First-principles data

Q: What does r2SCAN+rVV10 give for Ra2RbSbBr2 (P-3m1)?
A: The atomic volume is 43.7 A^3/atom.

Task: estimate the DFT-PBE result for PtTa2W (P4/mmm).
Answer: atomic volume 16.9 A^3/atom

Q: What does PET-MAD-S 1.6 (machine-learned potential) give for rutile magnesium fluoride (P42/mnm) (-2% uniaxial strain along [001])?
A: The atomic volume is 10.7 A^3/atom.
Experiment gives unstrained MgF2 (P42/mnm) a volume of 10.87 Å³/atom (diffraction).

Q: What does DFT-r2SCAN give for LaLiAsH (P-6m2)?
A: The atomic volume is 16.8 A^3/atom.

Task: estimate the r2SCAN+rVV10 result for Pt2SBr2 (Pmmm).
Answer: atomic volume 22.9 A^3/atom

Q: What does PBEsol+D3 give for AlGaN2 (P4/mmm) (-1.2% biaxial strain in the (001) plane)?
A: The atomic volume is 8.7 A^3/atom.

Q: What does DFT-r2SCAN give for iridium monophosphide (Pnma)?
A: The atomic volume is 14.4 A^3/atom.

Task: estimate the PET-OMat-S (machine-learned potential) result for TaNbN2 (P-6m2).
Answer: atomic volume 11.0 A^3/atom

Task: estimate the r2SCAN+rVV10 result for BiGaCs2H2 (Imm2).
Answer: atomic volume 28.1 A^3/atom

Task: estimate the DFT-r2SCAN result for Cu2TiP2 (P-3m1).
Answer: atomic volume 14.2 A^3/atom

Q: What does DFT-r2SCAN give for full-Heusler AlFeCo2?
A: The atomic volume is 11.3 A^3/atom.

Task: estimate the SevenNet-l3i5 (machine-learned potential) result for shandite Sn2Rh3S2.
Answer: atomic volume 18.2 A^3/atom

Task: estimate the PET-OMAD-S (machine-learned potential) result for A15 Nb3Si (Pm-3n).
Answer: atomic volume 16.2 A^3/atom
As measured, Nb3Si (Pm-3m) has a volume of 18.79 Å³/atom (diffraction).

Task: estimate the DFT-PBE result for GaNbTi2 (F-43m).
Answer: atomic volume 16.8 A^3/atom

Task: estimate the MACE-MPA-0 (machine-learned potential) result for purple plague (AuAl2) (Fm-3m).
Answer: atomic volume 18.5 A^3/atom
Experimentally, it has a volume of 18.00 Å³/atom (diffraction).

Task: estimate the DFT-r2SCAN result for Cd2Pd2Sr (I4/mmm).
Answer: atomic volume 23.5 A^3/atom